Simulation summary

At the a Pourbaix diagram (r2SCAN, with tabulated energies of ions and oxides) level, PdAuAl₄ (space group I4₁/amd, no. 141) (pH: 7) shows a Pourbaix decomposition energy at pH 7 and 1.23 V of 5.09 eV/atom, a mole fraction of constituent elements other than O and H leached or evolved as gas at 1.23 V, pH 7 of 0.0 % and a volume of oxygen-bearing solid decomposition products relative to the original volume at 1.23 V and pH 7 of 2.0. According to a Pourbaix diagram (r2SCAN, with tabulated energies of ions and oxides), Sc₂PdPt (space group Fm-3m, no. 225) (pH: 7) has a Pourbaix decomposition energy at pH 7 and 1.23 V of 4.12 eV/atom, a mole fraction of constituent elements other than O and H leached or evolved as gas at 1.23 V, pH 7 of 0.0 % and a volume of oxygen-bearing solid decomposition products relative to the original volume at 1.23 V and pH 7 of 1.6. At the a Pourbaix diagram (r2SCAN+D4, with tabulated energies of ions and oxides) level, (P₃N₃Br₂Cl₄)(Br₂) (space group Cm, no. 8) (pH: 7) shows a Pourbaix decomposition energy at pH 7 and 1.23 V of 2.12 eV/atom, a mole fraction of constituent elements other than O and H leached or evolved as gas at 1.23 V, pH 7 of 100 % and a volume of oxygen-bearing solid decomposition products relative to the original volume at 1.23 V and pH 7 of 0.0. At the a Pourbaix diagram (r2SCAN, with tabulated energies of ions and oxides) level, marcasite-type nickel diantimonide (pH: 7) shows a Pourbaix decomposition energy at pH 7 and 1.23 V of 3.88 eV/atom, a mole fraction of constituent elements other than O and H leached or evolved as gas at 1.23 V, pH 7 of 0.0 % and a volume of oxygen-bearing solid decomposition products relative to the original volume at 1.23 V and pH 7 of 1.6. According to a Pourbaix diagram (r2SCAN+rVV10, with tabulated energies of ions and oxides), Tl2PbTe2 (space group R-3m) (pH: 7) has a Pourbaix decomposition energy at pH 7 and 1.23 V of 2.47 eV/atom, a mole fraction of constituent elements other than O and H leached or evolved as gas at 1.23 V, pH 7 of 13 % and a volume of oxygen-bearing solid decomposition products relative to the original volume at 1.23 V and pH 7 of 0.9. At the a Pourbaix diagram (r2SCAN+U, with tabulated energies of ions and oxides) level, Al₃VO₆ (space group P-1, no. 2) (pH: 7) shows a Pourbaix decomposition energy at pH 7 and 1.23 V of 0.23 eV/atom, a mole fraction of constituent elements other than O and H leached or evolved as gas at 1.23 V, pH 7 of 0.0 % and a volume of oxygen-bearing solid decomposition products relative to the original volume at 1.23 V and pH 7 of 2.1. According to a Pourbaix diagram (r2SCAN+rVV10, with tabulated energies of ions and oxides), YMn₄Ga₂Ge₂ (space group I4/mmm, no. 139) (pH: 7) has a Pourbaix decomposition energy at pH 7 and 1.23 V of 5.23 eV/atom, a mole fraction of constituent elements other than O and H leached or evolved as gas at 1.23 V, pH 7 of 22 % and a volume of oxygen-bearing solid decomposition products relative to the original volume at 1.23 V and pH 7 of 1.4. At the a Pourbaix diagram (r2SCAN, with tabulated energies of ions and oxides) level, KMn₃O₆ (space group P2₁/m, no. 11) (pH: 7) shows a Pourbaix decomposition energy at pH 7 and 1.23 V of 0.09 eV/atom, a mole fraction of constituent elements other than O and H leached or evolved as gas at 1.23 V, pH 7 of 25 % and a volume of oxygen-bearing solid decomposition products relative to the original volume at 1.23 V and pH 7 of 0.6. According to a Pourbaix diagram (r2SCAN+rVV10, with tabulated energies of ions and oxides), zinc hydroxide (space group Cmc2₁, no. 36) (pH: 7) has a Pourbaix decomposition energy at pH 7 and 1.23 V of 0.06 eV/atom, a mole fraction of constituent elements other than O and H leached or evolved as gas at 1.23 V, pH 7 of 100 % and a volume of oxygen-bearing solid decomposition products relative to the original volume at 1.23 V and pH 7 of 0.0. At the a Pourbaix diagram (r2SCAN, with tabulated energies of ions and oxides) level, calcite-type aluminum orthoborate (space group R-3c, no. 167) (pH: 7) shows a Pourbaix decomposition energy at pH 7 and 1.23 V of 0.08 eV/atom and a mole fraction of constituent elements other than O and H leached or evolved as gas at 1.23 V, pH 7 of 50 %. According to a Pourbaix diagram (r2SCAN, with tabulated energies of ions and oxides), PrPdCu₄ (space group F-43m, no. 216) (pH: 7) has a Pourbaix decomposition energy at pH 7 and 1.23 V of 2.58 eV/atom, a mole fraction of constituent elements other than O and H leached or evolved as gas at 1.23 V, pH 7 of 0.0 % and a volume of oxygen-bearing solid decomposition products relative to the original volume at 1.23 V and pH 7 of 1.7. At the a Pourbaix diagram (r2SCAN+U, with tabulated energies of ions and oxides) level, Li₂Ni₃RuO₈ (space group R-3, no. 148) (pH: 7) shows a Pourbaix decomposition energy at pH 7 and 1.23 V of 0.13 eV/atom, a mole fraction of constituent elements other than O and H leached or evolved as gas at 1.23 V, pH 7 of 75 % and a volume of oxygen-bearing solid decomposition products relative to the original volume at 1.23 V and pH 7 of 0.3. At the a Pourbaix diagram (r2SCAN, with tabulated energies of ions and oxides) level, Pt₂NiGe (space group I4/mcm, no. 140) (pH: 7) shows a Pourbaix decomposition energy at pH 7 and 1.23 V of 2.17 eV/atom, a mole fraction of constituent elements other than O and H leached or evolved as gas at 1.23 V, pH 7 of 50 % and a volume of oxygen-bearing solid decomposition products relative to the original volume at 1.23 V and pH 7 of 1.2. At the a Pourbaix diagram (r2SCAN, with tabulated energies of ions and oxides) level, C15 CaAl2 (space group Fd-3m) (pH: 7) shows a Pourbaix decomposition energy at pH 7 and 1.23 V of 7.71 eV/atom and a mole fraction of constituent elements other than O and H leached or evolved as gas at 1.23 V, pH 7 of 33 %.